Computed values

formula, space group, system, method, result, experiment
cubic Li5Mg7Au4, P-43m, -, "r²SCAN, from the optical spectrum", free-carrier plasma energy 6.55 eV, -
gallium arsenide, -, -0.5% uniaxial strain parallel to [110], WC, "strain energy per atom 0.193 meV/atom; σ (uniaxial, tension positive) -0.543 GPa", -
TiPtS2Se2, P2/m, -, PBE+D3(BJ), atomic volume 19.8 Å3/atom, -
trigonal Li2MgSn3, P-3m1, -, DFT-r2SCAN, "lowest plasma energy ħω_p over all polarisations 9.17 eV; total solar absorptance of a smooth, flat surface 10 %; plasmonic figure of merit −ε′/ε″ at 633 nm 6.57; R(633 nm) 94 %; daylight transmittance at a film thickness of 10 nm 44 %; reflectance difference between polarizations at 633 nm 1 points", -
trigonal Na3Dy5Cl18, P3, -, DFT-r2SCAN, mass density 4.26 g/cm3; energy above the convex hull of competing phases 25 meV/atom, -
TaNbN, P3m1, -, SevenNet-l3i5 (machine-learned potential), lowest optical-branch frequency at the BZ center (negative for an imaginary mode) 114.0 cm⁻¹, -
tetragonal Mg2TiIr5B2, P4/mbm, -, "a learned potential, quasi-harmonic to first order, on a structure that the potential relaxed and DFT didn't", "direction-averaged linear CTE at room temperature (MLIP) 7.2 10⁻⁶/K; MLIP-predicted mean CLTE, 300 K to 1000 K 7.9 10⁻⁶/K; mean Grüneisen constant at room temperature using a machine-learned force field 1.82; MLIP-predicted isochoric thermal pressure coefficient at room temperature 4.96 MPa/K; linear thermal expansion coefficient along the a axis at room temperature from a machine-learning potential 7.2 10⁻⁶/K; b-axis CTE at room temperature (ML potential) 7.2 10⁻⁶/K", -
HfNbN2, P-6m2, -, DFT-PBEsol, enthalpy of formation -1.55 eV/atom, -
tetragonal Cs2AuScI6, P4/mmm, -, r²SCAN+rVV10, atomic volume 40.4 Å3/atom, -
rhombohedral Bi2SSe2, R-3m, "two-dimensional (2D) nanosheet, number of layers: 3", MACE-MPA-0+D3(BJ) (machine-learned potential), energy of cleavage 0.37 J m-2, -
trigonal BaAlGeH, P3m1, at 8 GPa, MS2, atomic volume 18.7 Å3/atom, "BaAlGeH (P3m1) at ambient pressure: volume 21.32 Å³/atom (300 K, diffraction)"
ZnGeN2, Pmc21, -, DFT-HSE06, energy above the convex hull of competing phases 27 meV/atom, -
orthorhombic KAgAu2Zn2, Cmmm, -, DFT-r2SCAN, magnetization M 0.00 Bohr magnetons per atom, -
tetragonal Li2MgS2, P-4m2, -, DFT-HSE06, enthalpy of formation -1.44 eV/atom, -
trigonal KY2S3, P-3m1, -, r²SCAN+rVV10, mass density 3.65 g/cm3; energy above the convex hull of competing phases 9 meV/atom; cohesive energy E_c 5.37 eV/atom; electronic density of states at the Fermi level N(E_F) 0.23 per eV per atom, -
MgGa2Se2S2, R-3m, -, "an independent-particle absorption spectrum (r²SCAN+rVV10, shifted to HSE06's gap)", birefringence (λ = 589 nm) 0.267; refractive index at 589 nm 2.59; computed blueshift of the optical absorption onset from the electronic band gap 1.32 eV, -
Li2S, Pnma, -, DFT-HSE06, "computed smallest direct band-gap energy E_g,dir 5.15 eV", -
trigonal CdHgSSe, P3m1, -, DFT-PBEsol, atomic volume 26.9 Å3/atom, -
tetragonal CuAlGeSe4, I-4, -, r²SCAN+rVV10, magnetization M 0.00 Bohr magnetons per atom, -
rhombohedral La2InGaO6, R3, -, MACE-MPA-0 (machine-learned potential), c44 39.70 GPa, -
Cs3KH4, Pm-3m, -, DFT-PBEsol, mean high-frequency relative permittivity 3.197; long-wavelength index of refraction (isotropic average) 1.788; signed birefringence (n_ε − n_ω) 0.000, -
Mo2AlB2, P4/mbm, (110) surface, "learned potential, on a structure that it relaxed and DFT didn't", "N adsorption energy from a machine-learned potential (geometry optimized with that potential, not DFT) -1.66 eV", -
trigonal AlBP2, P3m1, -3% uniaxial strain parallel to [1-100], DFT-r2SCAN, atomic volume 15.6 Å3/atom, -
monoclinic potassium pyrosulfate, C2/c, -, DFT-r2SCAN, magnetization M 0.00 Bohr magnetons per atom, -
tetragonal LiSrMn2F11, I4/mcm, -, PBE+U, atomic volume 13.8 Å3/atom, -
tetragonal CaB2C2, I4/mcm, -, DFT-r2SCAN, magnetization M 0.00 Bohr magnetons per atom, -
triclinic CsAg2F5, P-1, -, DFT-r2SCAN, max. atomic moment 0.48 Bohr magnetons; volume magnetization μ_0M 0.00 T, -
rhombohedral KZn4P3, R-3m, -, DFT-r2SCAN, static dielectric constant 25.2, -
Li2CoFeO4, I-4m2, -, DFT-r2SCAN, computed VBM–CBM gap 0.64 eV, -
tetragonal LiMgAlAs2, P-4m2, -, DFT-r2SCAN, mass density 3.33 g/cm3; energy above the convex hull of competing phases 127 meV/atom; cohesive energy E_c 3.18 eV/atom, -
trigonal YCrBr, P-3m1, "double counting: following, kelvin: 600", PBEsol+DMFT at 600 K, "smaller of the magnetic-ion shares of the valence and conduction band edge states in DMFT, taken as 0 when no gap exists or a wide band sets it 0.0 %", -
NaCl-type sodium iodide, -, -, DFT-PBE, Voigt–Reuss–Hill shear modulus 8.36 GPa; modulus of elasticity (Hill average) 21.19 GPa; c11 29.68 GPa; c12 7.92 GPa; c44 7.00 GPa, "shear modulus 8.5 GPa (cubic, 293 K, polycrystal average from single-crystal data), Young's modulus 22 GPa, C11 30.25 GPa (NaCl structure, single crystal, 298 K, adiabatic, ultrasonic), C12 9.12 GPa (cubic, single crystal), C44 7.37 GPa (single crystal, 293 K, ultrasonic)"